Computed values

[r2SCAN meta-GGA] CaFeSi2 (space group P21/m): Vzz(Ca) = 0.49 ×10²¹ V/m², EFG asymmetry (Ca) = 0.94, absolute value of the nuclear quadrupole coupling constant of calcium = 0.483 MHz, highest pure quadrupole resonance frequency of calcium = 0.094 MHz, Vzz(Fe) = -5.67 ×10²¹ V/m², EFG asymmetry (Fe) = 0.56
[HSE06 hybrid DFT] CsRbLiI3 (space group Cmcm): calculated smallest valence-to-conduction band separation at the same k-point = 4.85 eV, calculated band gap including spin-orbit coupling = 4.57 eV, calculated spin-orbit-corrected direct band-gap energy = 4.57 eV
[r2SCAN meta-GGA] lanthanum gallium oxide LaGaO (space group P4/nmm): density of states N(E) averaged over approximately EF ± 0.2 eV = 0.510 states/eV per atom
[r2SCAN meta-GGA] Ni-Pd-Pt-Ga compound NiPdPtGa (space group F-43m): mean Bader basin volume V_Bader of Ni = 10.5 Å3, mean Bader basin volume V_Bader of Pd = 15.2 Å3, mean Bader basin volume V_Bader of Pt = 18.2 Å3, mean Bader basin volume V_Bader of Ga = 10.6 Å3
[r²SCAN+U] RbCo(SO₄)₂ (space group C2/m): energy above the convex hull = 0.0 meV/atom, density = 3.28 g/cm^3
[DFT (PBEsol)] Rb2NaInF6 (space group I4/m): a-axis lattice constant = 6.136 angstrom, unit-cell parameter c = 8.699 angstrom, density = 4.287 g/cm^3, mean nearest-neighbor separation = 2.279 angstrom
[r²SCAN with HSE06 band edges] monoclinic AgSbS₂ (space group C2/c), Ag-on-Sb antisite defect, growth conditions giving the lowest defect formation energy (remark: further charges may be stable): defect formation energy E^f for a mid-gap Fermi level = 0.64 eV
[r2SCAN meta-GGA] Ca-Rh-Ga compound CaRhGa₄ (space group Pmma): mean ε2 over 800–2500 nm (interband only, no Drude term) = 21
[r2SCAN meta-GGA] bismuth scandium oxide BiScO₃ (space group C2/c): incompressibility = 98 GPa
[r2SCAN meta-GGA] tantalum niobium selenide Ta₂NbSe₄ (space group C2/m): mean atoms-in-molecules (AIM) charge on Ta = 1.31 e, mean atoms-in-molecules (AIM) charge on Nb = 1.35 e, mean atoms-in-molecules (AIM) charge on Se = -0.99 e
[r2SCAN meta-GGA] YWN3 (space group Ama2), at 300 K: lattice thermal conductivity (kL) = 6.1 W/(m K), monoisotopic lattice thermal conductivity = 6.1 W/(m K), κL at 100 nm grain size = 3.9 W/(m K), phonon thermal diffusivity Dph = 3.0 mm²/s, CV = 2.07 MJ/(m³ K), heat-capacity-weighted anharmonic linewidth-to-frequency ratio in percent = 2.2
[r²SCAN+SOC] manganese tin fluoride MnSnF₆ (space group R-3): MAE density = 0.013 MJ/m³, magnetocrystalline anisotropy energy = 0.0094 meV per magnetic atom
[MACE-MPA-0 (machine-learned potential)] Nb₂Ni₂GeSi (space group P4mm): incompressibility = 193 GPa
[r2SCAN meta-GGA] terbium cobalt silicide TbCo₂Si₂ (space group I4/mmm): a-axis plasma energy = 3.5 eV, Drude plasma energy ħω_p in the c direction = 5.1 eV
[HSE06 hybrid DFT] RbP₄N₇ (space group Pnma): high-frequency dielectric constant ε∞ = 3.81, RI = 1.95, n_max − n_min = 0.018, reflectance R (hν < Eg) = 0.104, electronic polarizability volume = 16.6 Å³ per formula unit
[r2SCAN meta-GGA] Ti-Cu-Ga compound Ti₃Cu₂Ga₄ (space group C2/m): DOS at EF = 0.46 per eV per atom
[r2SCAN meta-GGA] Np-Rh compound NpRh₃ (space group Pm-3m): dip position in the reflection spectrum = 450 nm, reflectance R(λ_dip) = 42 %
[r²SCAN+SOC] SrMnPF (space group P4/nmm): magnetocrystalline anisotropy energy = 0.14 meV per magnetic atom
[r²SCAN+rVV10] GaAl₃BP₅ (space group R3m), biaxial ε∥ = -2%, (0001) plane: E_strained − E_unstrained = 9.994 meV/atom, average in-plane stress (tensile positive) = -4.410 GPa
[BLYP] zinc-blende BP (space group F-43m), uniaxially strained by +2% along [110] (remark: without LO-TO splitting): highest phonon wavenumber at q = 0 (without LO–TO splitting) = 774 1/cm; vs observed: unstrained BP (zinc blende, F-43m): highest zone-centre phonon = 794 cm⁻¹ (300 K, Raman scattering)
[r2SCAN meta-GGA] BaTh(PO₄)₂ (space group C2/c): energy above the convex hull = 0.0 meV/atom, cohesive energy (E_coh) = 6.34 eV atom⁻¹, density = 5.71 g/cm^3, formation enthalpy with spin-orbit coupling = -3.219 eV atom⁻¹
[r2SCAN meta-GGA] rubidium indium sulfide RbIn₅S₈ (space group C2/m), self-trapped electron polaron (remark: no self-trapped carrier was found): E_trap = 0.00 eV
[PBEsol+DMFT] cobalt silicide Co₃Si (space group P6₃/mmc), Li on the Si site, 16.7% Li-doped: largest long-lived d-shell local moment in the paramagnetic state = 0.471 μB, instantaneous d-shell moment (maximum over sites) = 1.493 μB
[r2SCAN meta-GGA] BaAl2O(BO3)2 (space group R32): energy above the convex hull = 18 meV/atom, cohesive energy (E_coh) = 6.52 eV atom⁻¹, density = 3.02 g/cm^3